formula; space group; case; theory; remark; result; observed
hexagonal KZnSb; P-6m2; +4.5% (0001) biaxial strain; DFT (PBEsol); -; volume 33.3 Å³/atom; unstrained KZnSb (P63/mmc): volume = 31.24 Å³/atom (diffraction)
monoclinic Li2Co2SnS5; C2; -; a study of an altermagnet's splitting in HSE06 (with r2SCAN's k-mesh correction); -; mean altermagnetic splitting in HSE06 0.055 eV; -
(100) tetragonal Cd2ZnTe3 surface; I-4m2; film thickness 4.6 Å; PBE+D3; -; calculated band gap 2.20 eV; -
cubic IrPtAl2; Fm-3m; -; r2SCAN meta-GGA; -; calculated band gap 0.00 eV; -
tetragonal TiNbRu2; P4/mmm; -; DFT-LDA; -; volume 14.5 Å³/atom; -
tetragonal LaIrSi3; I4mm; -; PET-OMAD-S (machine-learned potential); -; volume 17.7 Å³/atom; volume = 18.04 Å³/atom (diffraction)
hexagonal WNbC2; P-6m2; -; r2SCAN meta-GGA; -; volume 11.0 Å³/atom; -
tetragonal SrGe2P2; P4_2mc; -; HSE06 hybrid DFT; -; calculated band gap 1.12 eV; -
hexagonal HfZr2; P6/mmm; -; PBEsol, at 300 K with vibrations; -; volume at 300 K with vibrations by PBEsol 21.98 Å³ per atom; -
orthorhombic Cs2TiO3 (cesium metatitanate); Cmcm; -; DFT (PBE); -; "density 4.14 g/cm³; energy above competing phases 8 meV/atom; cohesive energy 5.08 eV/atom"; -
monoclinic CdMg3Se2S2; Cm; 1/1 SL; HSE06@PBE; -; calculated band gap 3.16 eV; -
orthorhombic ordered W0.75Mo0.25Se2; Pmm2; V_W⁰ (site 1 of 3), calculated in a cell of 24 atoms; DFT (PBE); doubtful: the moment doesn't fit the electron count, so bands are partly filled on this k-mesh; "net spin moment of the cell 0.750 μB; largest spin moment on one atom 0.099 μB"; -
monoclinic zinc tungstate; -; -; r2SCAN meta-GGA; -; volume 11.0 Å³/atom; volume = 11.07 Å³/atom (293 K, diffraction)
hexagonal NbP (niobium phosphide); P-6m2; -; SevenNet-l3i5 (machine-learned potential); -; lowest optical phonon at the zone centre (negative if imaginary) 321.0 cm⁻¹; -
rhombohedral BaTeS3; R3m; -; r2SCAN meta-GGA; -; "density 3.90 g/cm³; energy above competing phases 220 meV/atom; cohesive energy 3.48 eV/atom"; -
hexagonal YZnAl; P6_3mc; -; r2SCAN meta-GGA; -; energy of formation -0.53 eV/atom; -
Li2ScInO4; I-4m2; -; GW (G0W0 from PBE); -; calculated band gap 4.61 eV; -
tetragonal CaMnAsH; P4/nmm; -; r2SCAN meta-GGA; -; "density-of-states mass of the electrons 1.76 mₑ; electron mass in the lightest direction 1.16 mₑ; electron mass in the heaviest direction 1.20 mₑ; electrons' distance to the next band at their edge 0.00 eV; density-of-states mass of the holes 0.96 mₑ; hole mass in the lightest direction 0.40 mₑ"; -
rhombohedral Hf4ZnC2N; R-3m; -; r2SCAN meta-GGA; -; "density 12.18 g/cm³; energy above competing phases 24 meV/atom; cohesive energy 6.98 eV/atom; states at Fermi level 0.23 per eV per atom"; -
orthorhombic Ca2CdSb2; Cmc2_1; -; r2SCAN+rVV10; without LO-TO splitting; top optical phonon 235 cm-1; -
rhombohedral ZnGeN2 (zinc germanium nitride); R-3m; -; DFT (PBEsol); without LO-TO splitting; top optical phonon 629 cm-1; ZnGeN2 (Pna21): highest zone-centre phonon = 785.9 cm⁻¹ (single crystal, polarized micro-Raman)
hexagonal CaCu3Zn2; P6/mmm; wavelength: 800, thickness: 10; PBEsol, from the optical spectrum; -; plasma energy of the free electrons 6.92 eV; -
monoclinic Cs2PbHgCl6; C2/m; -; r2SCAN+rVV10; -; bulk modulus 25 GPa; -
rocksalt magnesium sulphide; -; -; GW (G0W0 from PBE); -; calculated band gap 4.20 eV; -